[r2SCAN+rVV10] orthorhombic GdSeBr (space group #59): volume = 31.3 Å³/atom
[r2SCAN+rVV10] orthorhombic Gd-Zn compound GdZn2 (space group #74): density = 8.07 g/cm³, energy above competing phases = -39 meV/atom, cohesive energy = 2.96 eV/atom, states at Fermi level = 0.70 per eV per atom
[BEEF-vdW] tetragonal La-Sc-Pt compound LaScPt (space group #139), hydrogen in an interstitial position (H_i): binding energy of one added H atom = 0.61 eV, volume that one added H atom takes up = 0.4 Å³, change of the cell's net moment with one H atom added = 0.00 μB
[HSE06+D3] rhombohedral LuOCl (space group #166): formation energy = -3.32 eV/atom; vs measured: formation enthalpy = -987.3 kJ/mol (solution calorimetry in 1.000 N HCl)
[DFT (PBEsol)] tetragonal Ti-Nb-Mo compound TiNbMo4 (space group #123), wavelength: 633, thickness: 10: least plasma energy over polarisations = 5.41 eV, ratio of the second-greatest to the greatest of the three principal plasma energies = 1, reflectance at 633 nm = 61 %, plasmonic quality −ε1/ε2 at 633 nm = 0.03, lightness L* = 83, redness a* = -2
[DFT (r2SCAN)] LiCa2Os3 (space group P63/mmc): net magnetic moment = 0.00 μB/atom
[PET-OMat-S (machine-learned potential)] B2 CuTi (space group Pm-3m): formation energy = -0.05 eV/atom; vs measured: CuTi (P4/nmm): formation enthalpy = -19.2 kJ/mol (powder, high-temperature calorimetry)
[DFT (PBEsol)] tetragonal Ru-Cu-Al compound RuCuAl4 (space group #97): lowest optical phonon at the zone centre (negative if imaginary) = 149.2 cm⁻¹
[WC] tetragonal scandium indium aluminum nitride (ScInAl2N4) (space group #99), on the lattice of ScGaAl2N4: calculated smallest direct gap = 0.561 eV
[HSE06@PBE] tetragonal ZrSiO4 (space group #141), at 10 GPa: calculated smallest direct gap = 7.493 eV
[DFT (r2SCAN)] orthorhombic iron iridium oxide (FeIrO4) (space group #65): density = 8.24 g/cm³, cohesive energy = 5.05 eV/atom, states at Fermi level = 0.153 per eV per atom
[DFT (r2SCAN)] monoclinic NaHS (space group #11): shear modulus = 11.1 GPa, Young's modulus = 29 GPa